DFT results

Within r2SCAN, orthorhombic Na<sub>3</sub>AgO<sub>2</sub> (Ibam) is found to have a vibrational entropy at 50 K of 10.8 J/(mol K), a vibrational entropy at 100 K of 43.2 J/(mol K), a vibrational entropy at 200 K of 108.6 J/(mol K), a vibrational entropy at 298 K of 159.0 J/(mol K), a vibrational entropy at 600 K of 256.8 J/(mol K) and a vibrational entropy at 1000 K of 331.8 J/(mol K).
hexagonal NbMnAs (P-62m) was studied in r2SCAN, where its energy above the hull (EAH) equals 9 meV per atom, its cohesion energy equals 4.70 eV atom⁻¹, its DOS at the Fermi level equals 0.47 per eV per atom, its Sommerfeld constant without mass enhancement equals 3.33 mJ/(mol K²) and its mass density equals 8.14 g/cm3.
Within r2SCAN, tetragonal La<sub>2</sub>ScGe<sub>2</sub> (P4/mbm) is found to have an energy above the hull (EAH) of 61 meV per atom, a cohesion energy of 4.81 eV atom⁻¹, a DOS at the Fermi level of 0.53 per eV per atom, a Sommerfeld constant without mass enhancement of 6.25 mJ/(mol K²) and a mass density of 5.92 g/cm3.
cubic lithium orthomolybdate (Li2MoO4) (Fd-3m) was studied in r2SCAN, harmonic, where its r2SCAN first phonon gap ω<sub>top</sub>/ω<sub>bottom</sub> (no gap = 1) equals 1.12, its E<sub>ZPE</sub> (r2SCAN) equals 70.8 meV per atom and its vibrational contribution to the entropy at 298 K using the r²SCAN functional equals 130.2 J/(mol K). Experimentally, Li2MoO4 (R-3) has a standard entropy of 135.9 J/(mol K) (298.15 K, low-temperature calorimetry).
tetragonal La<sub>2</sub>Pd<sub>4</sub>CuGe<sub>3</sub> (P-4m2) was studied in r2SCAN, where its energy above the hull (EAH) equals 7 meV per atom, its cohesion energy equals 4.78 eV atom⁻¹, its DOS at the Fermi level equals 0.52 per eV per atom, its Sommerfeld constant without mass enhancement equals 12.3 mJ/(mol K²) and its mass density equals 8.53 g/cm3.
tetragonal Zn<sub>2</sub>SnSiP<sub>4</sub> (I-4) was studied in r2SCAN, where its heat capacity C<sub>v</sub> at 50 K equals 39.2 J/(mol K), its heat capacity C<sub>v</sub> at 100 K equals 88.0 J/(mol K), its heat capacity C<sub>v</sub> at 200 K equals 148.8 J/(mol K), its heat capacity C<sub>v</sub> at 298 K equals 172.8 J/(mol K), its heat capacity C<sub>v</sub> at 600 K equals 192.0 J/(mol K) and its heat capacity C<sub>v</sub> at 1000 K equals 196.8 J/(mol K).
orthorhombic HfZrTi<sub>2</sub>N<sub>4</sub> (Cmmm) was studied in PBEsol+DMFT, where its Sommerfeld coefficient γ equals 9.688 mJ/(mol K²).
hexagonal PaPtCu (P6<sub>3</sub>/mmc) was studied in r2SCAN, where its energy above the hull (EAH) equals 2 meV per atom, its cohesion energy equals 5.98 eV atom⁻¹, its DOS at the Fermi level equals 0.62 per eV per atom, its Sommerfeld constant without mass enhancement equals 4.41 mJ/(mol K²), its mass density equals 14.89 g/cm3 and its SOC-corrected formation energy equals -0.689 eV atom⁻¹.
CrGe (P213) (+1% biaxial strain in the (001) plane) was studied in PBEsol+DMFT, where its Sommerfeld coefficient γ equals 21.70 mJ/(mol K²).
Within PBEsol+DMFT, VW4S9Te (R3m) is found to have a Sommerfeld coefficient γ of 11.94 mJ/(mol K²).
hexagonal Y<sub>2</sub>PdSi<sub>3</sub> (P6/mmm) was studied in r2SCAN, where its energy above the hull (EAH) equals 0.0 meV per atom, its cohesion energy equals 5.35 eV atom⁻¹, its DOS at the Fermi level equals 0.35 per eV per atom, its Sommerfeld constant without mass enhancement equals 4.92 mJ/(mol K²) and its mass density equals 5.24 g/cm3.
Within r2SCAN, rhombohedral Ce<sub>2</sub>Co<sub>15</sub>Al<sub>2</sub> (R-3m) is found to have an energy above the hull (EAH) of 44 meV per atom, a cohesion energy of 4.64 eV atom⁻¹, a DOS at the Fermi level of 0.74 per eV per atom, a Sommerfeld constant without mass enhancement of 33.4 mJ/(mol K²) and a mass density of 8.19 g/cm3.
Within r2SCAN, cubic Co<sub>16</sub>Ni<sub>13</sub> (I-43m) is found to have an energy above the hull (EAH) of 98 meV per atom, a cohesion energy of 4.62 eV atom⁻¹, a DOS at the Fermi level of 0.79 per eV per atom, a Sommerfeld constant without mass enhancement of 53.9 mJ/(mol K²) and a mass density of 9.02 g/cm3.
a-Hf<sub>0.36</sub>Al<sub>0.33</sub>Si<sub>0.31</sub>O<sub>1.835</sub> was studied in r2SCAN+rVV10 (remark: a learned potential made the glass), where its S<sub>vib</sub>(300 K) equals 1.97 k_B per atom and its zero-point energy equals 86.2 meV per atom.
SmNiB4 (I4/mmm) was studied in r2SCAN, where its energy above the hull (EAH) equals 0.0 meV per atom, its DOS at the Fermi level equals 0.29 per eV per atom, its Sommerfeld constant without mass enhancement equals 4.14 mJ/(mol K²) and its mass density equals 6.78 g/cm3.
monoclinic La<sub>4</sub>SnSi (P2<sub>1</sub>/m) was studied in r2SCAN, where its energy above the hull (EAH) equals 62 meV per atom, its cohesion energy equals 4.57 eV atom⁻¹, its DOS at the Fermi level equals 0.89 per eV per atom, its Sommerfeld constant without mass enhancement equals 12.66 mJ/(mol K²), its mass density equals 6.21 g/cm3 and its SOC-corrected formation energy equals -0.634 eV atom⁻¹.